Calculated properties

r2SCAN+SOC gives Li<sub>4</sub>AuI<sub>5</sub> (R3m) a r2SCAN+SOC band gap of 1.35 eV.

r²SCAN predicts that CdHg<sub>2</sub>Te<sub>3</sub> (Pmm2) has a lattice constant a of 4.647 Å, a cell parameter along the b axis of 13.95 Å and a c of 6.561 Å.

r2SCAN+rVV10 gives C<sub>13</sub>H<sub>18</sub>Cl<sub>2</sub>FeN<sub>4</sub>O (P1) a ratio of bulk modulus to shear modulus of 2.58, a longitudinal sound velocity of 3.76 km s⁻¹, a transverse sound velocity of 1.90 km s⁻¹, an average sound speed v<sub>avg</sub> of 2.13 km s⁻¹, a Debye temperature T<sub>D</sub> of 294 K and a κ<sub>min</sub> of 0.91 W m⁻¹ K⁻¹.

r2SCAN+rVV10 predicts that KHo<sub>2</sub>CuSe<sub>4</sub> (Cmcm) has an energy offset between the first and second valence bands of 0.07 eV.

r2SCAN+rVV10 gives BaErAgSe<sub>3</sub> (Cmcm) (at T = 300 K) a cubic-to-harmonic force ratio in percent at classical thermal displacements of 21, a percentage contribution of four-phonon processes to the scattering of heat-carrying phonons of 11 and an off-diagonal contribution to lattice thermal conductivity in percent of 6.

r2SCAN+rVV10 gives Pt<sub>6</sub>Ni<sub>5</sub>P (Immm) a calculated energy band gap of 0.00 eV.

r²SCAN predicts that a neutral Ca vacancy in Ca3Ti2O7 (Cmc21) (site 8b at 0.19 0.24 0.08, Ca-rich) has an energy of formation with atoms fixed at their unrelaxed positions of 10.47 eV and a net moment change of 2 μ_B.

PET-OMat-S (machine-learned potential) gives YMnCoGe2 (I-4m2) (remark: without LO-TO splitting) a highest Γ-point phonon frequency of 282 cm-1.

mBJ gives PbFCl-type lanthanum fluorosulfide ((001)-plane biaxial strain: -0.5%) a calculated energy band gap of 2.38 eV. Measurements on unstrained LaSF (P4/nmm) find a band gap of 2.71 eV (powder, diffuse reflectance).

r2SCAN+rVV10 predicts that NaTlGeCl<sub>4</sub> (P2<sub>1</sub>/m) has a principal EFG component V<sub>zz</sub> at the Ge site of -9.77 ×10²¹ V/m², a Ge-site field-gradient asymmetry parameter of 0.21, a Ge NQCC (absolute value) of 46.3 MHz and a highest NQR transition frequency for Ge of 7.69 MHz.

HSE06 gives BeCd<sub>3</sub>S<sub>2</sub>Te<sub>2</sub> (R3m) a calculated lowest direct band-gap energy E<sub>dir</sub> of 0.993 eV.

r²SCAN gives CrAu<sub>2</sub> (C2/m) a single-crystal elastic constant C44 of 70.3 GPa, a single-crystal elastic constant C55 of 39.6 GPa, a single-crystal elastic constant C66 of 72.5 GPa, a single-crystal elastic constant C15 of 0.2 GPa, a single-crystal elastic constant C25 of -7.0 GPa and a single-crystal elastic constant C35 of 14.6 GPa.

r2SCAN+U gives CrSO4 (Cmcm) an energy above the hull (EAH) of 150 meV/atom and a theoretical density of 3.40 g/cm^3.

r2SCAN with HSE06 band edges gives interstitial S in spinel Y2MgS4 (Fd-3m) a no-phonon line energy for electron trapping by the defect in charge state +1 of 2.04 eV, a lattice relaxation energy for electron capture by the +1 charge state of 0.55 eV, an emission peak energy for radiative electron capture in charge state +1 of 1.50 eV and an emission FWHM at room temperature for electron capture in charge state +1 of 0.42 eV.

r2SCAN+rVV10 gives Ag<sub>2</sub>BiSbTe<sub>4</sub> (I-4m2) a silver 4d occupation number per atom of 9.9, a centre of gravity of the occupied Ag 4d states with respect to the Fermi energy of -4.09 eV, a bismuth 6s occupation number per atom of 1.9, a centre of gravity of the occupied Bi 6s states with respect to the Fermi energy of -11.23 eV, a bismuth 6p occupation number per atom of 2.6 and an antimony 5s occupation number per atom of 1.9.

r2SCAN shifted to the HSE06 gap predicts that BiRuSbO6 (P-31c) has a n<sub>o</sub>(589 nm) of 2.34 and an index of refraction for c-polarized light (589 nm) of 2.56.

r2SCAN+rVV10 predicts that Sb(0001)/W<sub>2</sub>C(101) has a work of separation of 1.58 J/m², a work of adhesion (capped at twice the metal surface energy) of 0.60 J/m², a Young contact angle θ<sub>Y</sub> of 0 deg and a film–substrate separation of 2.23 Å.

r2SCAN+rVV10 predicts that RbNaRhCl<sub>6</sub> (P312) has an antiferromagnetic ordering temperature of 7.1 K, a T<sub>ord</sub> (mean field) of 12 K, a Weiss temperature θ<sub>W</sub> of -5.5 K, an energy span of the magnon dispersion of 6.9 meV, a maximum magnon propagation speed of 4.6 km s⁻¹ and a lowest spin-wave speed c<sub>min</sub> of 1.9 km s⁻¹.

r²SCAN predicts that N vacancy in BN (F-43m) (remark: v_N can rearrange into a lower defect) has a trap level E<sub>t</sub> − E<sub>v</sub> (+3/+2) of -0.15 eV, a trap level E<sub>t</sub> − E<sub>v</sub> (+2/+1) of 0.11 eV, a trap level E<sub>t</sub> − E<sub>v</sub> (+1/0) of 3.99 eV and an acceptor ionization energy (0/-1) of 4.18 eV.

r²SCAN predicts that Y2IrPd3Ga4 (P-4m2) has a density of states at the Fermi level of 0.56 per eV per atom.

HSE06@PBE gives BaZn2P2 (P-3m1) a calculated energy band gap of 1.21 eV.

r2SCAN+rVV10 gives the CrSb(0001)/BaCu<sub>2</sub>Se<sub>2</sub>(101) interface, fit 2 (remark: this method failed a lab check: work of separation) a work of separation of 1.64 J/m².

r2SCAN+U predicts that NiTi<sub>3</sub>Sb<sub>2</sub>(PO<sub>4</sub>)<sub>6</sub> (R3) has a principal EFG component V<sub>zz</sub> at the Ni site of 0.84 ×10²¹ V/m², a Ni-site field-gradient asymmetry parameter of 0.00, a Ni NQCC (absolute value) of 3.28 MHz and a highest NQR transition frequency for Ni of 1.64 MHz.

r²SCAN predicts that the Mn–Nb antisite pair in NbMnGe (P-62m) (charge: 0) has a site-exchange energy for two neighboring atoms of 1.13 eV.

rVV10 gives ordered ZrS<sub>1.5</sub>Se<sub>0.5</sub> (Fmm2) a mean atomic volume of 19.5 Å3/atom.

r2SCAN+rVV10 predicts that BiAsS<sub>3</sub> (Pnma) has a mean atomic volume of 23.5 Å3/atom.

r2SCAN with HSE06 band edges predicts that fluorine incorporated on the oxygen sublattice (F<sub>O</sub>) in PbAs<sub>2</sub>O<sub>6</sub> (P-31m) has a trap level E<sub>t</sub> − E<sub>v</sub> (+1/-1) of 2.77 eV and a trap depth E<sub>c</sub> − E<sub>t</sub> (+1/-1) of 1.09 eV.

r²SCAN gives LuCuS2 (P3m1) a highest polar LO phonon frequency of 360 cm-1.

HSE06 gives tantalum incorporated on the aluminum site (Ta<sub>Al</sub>) in melt-quenched amorphous aluminum-oxygen (40 at.% Al and 60 at.% O) (site-to-site average) (remark: this method failed its lab check; a learned potential made the glass) a trap level E<sub>t</sub> − E<sub>v</sub> (+2/+1) of 3.24 eV, a trap depth E<sub>c</sub> − E<sub>t</sub> (+2/+1) of 2.22 eV, a trap level E<sub>t</sub> − E<sub>v</sub> (+1/0) of 4.10 eV, a donor ionization energy (+1/0) of 1.36 eV, an acceptor ionization energy (0/-1) of 4.67 eV and a trap depth E<sub>c</sub> − E<sub>t</sub> (0/-1) of 0.79 eV.

r2SCAN shifted to the HSE06 gap gives Rb<sub>2</sub>NaPuO<sub>4</sub> (P2/m) a n<sub>∞</sub> of 1.84, an ε<sub>∞</sub> of 3.39, a refractive index at a wavelength of 589 nm of 1.88, a Δn (long-wavelength limit) of 0.197, a birefringence (λ = 589 nm) of 0.213 and an Abbe number of 30.

r²SCAN predicts that LiLaTh<sub>2</sub>N<sub>4</sub> (Cmcm) has a mean atomic volume of 16.1 Å3/atom.

HSE06+D3 predicts that γ-copper iodide has a calculated lowest direct bandgap of 2.74 eV, a calculated band gap in the presence of spin-orbit coupling of 2.51 eV, a theoretical density of 5.96 g/cm^3 and a ΔE vs. competing phases of -55 meV/atom. Experimentally, CuI (F-43m) has a band gap of 3.06 eV (sphalerite, 298 K), a band gap of 3.1 eV (γ, direct) and a density of 5.67 g/cm³ (cubic, 298 K).